crystal, symmetry, method, remark, result, measured
K2TiAt6, "Fm-3m, #225", HSE06, -, calculated minimum direct energy gap 1.38 eV; calculated SOC-corrected band gap 0.97 eV; calculated minimum vertical band gap in the presence of SOC 1.00 eV, -
rubidium thallium sulfide (RbTlS5), "Cm, #8", HSE06, -, calculated minimum direct energy gap 2.56 eV; calculated SOC-corrected band gap 2.14 eV; calculated minimum vertical band gap in the presence of SOC 2.49 eV, -
tin tungsten oxide (SnWO4), "C2/c, #15", r2SCAN, -, calculated minimum direct energy gap 2.81 eV, "SnWO4 (β (cubic), P213): band gap = 2.7 eV (direct, approximate)"
rubidium scandium gallium chloride (RbScGa2Cl6), "R3, #146", HSE06, -, calculated minimum direct energy gap 3.97 eV; calculated SOC-corrected band gap 3.94 eV, -
SbHPOBr3F6, "Pnma, #62", HSE06, -, calculated minimum direct energy gap 5.08 eV, -
DyTmO2(CN2), "P3m1, #156", HSE06, 4f levels left out, calculated minimum direct energy gap 5.23 eV, -
SbAs3Se6, "P-1, #2", vdW-DF-cx, -, calculated minimum direct energy gap 0.80 eV; calculated SOC-corrected band gap 0.64 eV, -
yttrium chromium protactinium oxide (YCrPaO6), "P312, #149", HSE06, -, calculated minimum direct energy gap 2.08 eV; calculated SOC-corrected band gap 2.06 eV, -
NaLuCl4, Pbcn, r2SCAN+rVV10, -, calculated minimum direct energy gap 5.55 eV, -
α-Dy2S3, -, HSE06, 4f levels left out, calculated minimum direct energy gap 1.34 eV, band gap = 1.77 eV (orthorhombic)
yttrium silver chloride (YAg5Cl8), "I-4, #82", r2SCAN, -, calculated minimum direct energy gap 2.61 eV, -
YVF5, C2/c, HSE06, -, calculated minimum direct energy gap 3.81 eV, -
Rb2MnGeI6, "P1, #1", HSE06, -, calculated minimum direct energy gap 3.31 eV; calculated SOC-corrected band gap 3.01 eV, -
rubidium barium zinc fluoride (Rb3BaZn2F9), "P-3m1, #164", HSE06, -, calculated minimum direct energy gap 6.79 eV; calculated SOC-corrected band gap 6.68 eV, -
orthorhombic α-CuSCN, -, revTPSS, -, calculated minimum direct energy gap 2.46 eV, "CuSCN (rhombohedral beta-CuSCN, R3m): smallest direct gap = 3.84 eV (film, UV-vis absorption)"
TlMnCl3, Pnma, HSE06, -, calculated minimum direct energy gap 4.06 eV; calculated SOC-corrected band gap 3.44 eV, -
rubidium niobium sulfide (RbNbS3), "Cmc21, #36", HSE06, -, calculated minimum direct energy gap 1.30 eV; calculated SOC-corrected band gap 1.30 eV, -
rubidium yttrium actinium selenide (Rb2YAcSe4), "P2/m, #10", r2SCAN+rVV10, -, calculated minimum direct energy gap 2.48 eV; calculated SOC-corrected band gap 2.32 eV, -
Ba2SiTe4, P21/m, HSE06, -, calculated minimum direct energy gap 1.83 eV; calculated SOC-corrected band gap 1.60 eV, -
Pt(NH3)4Cl2·4NH3, P21/c, HSE06, -, calculated minimum direct energy gap 5.48 eV; calculated SOC-corrected band gap 5.16 eV; calculated minimum vertical band gap in the presence of SOC 5.16 eV, -
C12H10O4S2, "P-1, #2", r2SCAN+rVV10, -, calculated minimum direct energy gap 2.21 eV, -
Ag2CdSnSe2S2, "P21, #4", HSE06, -, calculated minimum direct energy gap 1.16 eV, -
silver iridium fluoride (Ag2IrF7), "C2/c, #15", HSE06, -, calculated minimum direct energy gap 2.57 eV; calculated SOC-corrected band gap 2.56 eV; calculated minimum vertical band gap in the presence of SOC 2.59 eV, -
francium lithium cerium iodide (Fr2LiCeI6), "Fm-3m, #225", HSE06, -, calculated minimum direct energy gap 4.06 eV, -
copper aluminum telluride (CuAl5Te8), "F-43m, #216", HSE06, -, calculated minimum direct energy gap 1.00 eV; calculated SOC-corrected band gap 0.65 eV; calculated minimum vertical band gap in the presence of SOC 0.70 eV, -
cesium magnesium sulfide (Cs2Mg2S3), "C2/m, #12", HSE06, -, calculated minimum direct energy gap 3.51 eV; calculated SOC-corrected band gap 3.47 eV, -
Ca2CoSbO6, "P21/c, #14", HSE06, -, calculated minimum direct energy gap 2.87 eV; calculated SOC-corrected band gap 2.85 eV, -
K6O2S, "C2/m, #12", HSE06, -, calculated minimum direct energy gap 1.79 eV; calculated SOC-corrected band gap 1.79 eV, -
12R-PbI2, R-3m, HSE06, -, calculated minimum direct energy gap 2.94 eV; calculated SOC-corrected band gap 2.05 eV; calculated minimum vertical band gap in the presence of SOC 2.05 eV, "PbI2 (P-3m1): band gap = 2.4 eV, band gap = 2.32 eV (298 K, direct)"
ZnBeSe2, Pmn21, r2SCAN, -, calculated minimum direct energy gap 2.94 eV; calculated SOC-corrected band gap 2.88 eV, -
SrCaMnSe3, Pnma, r2SCAN+rVV10, -, calculated minimum direct energy gap 1.89 eV, -
silver vanadium selenide (Ag3VSe4), "Pmn21, #31", HSE06, -, calculated minimum direct energy gap 1.28 eV; calculated SOC-corrected band gap 1.02 eV, -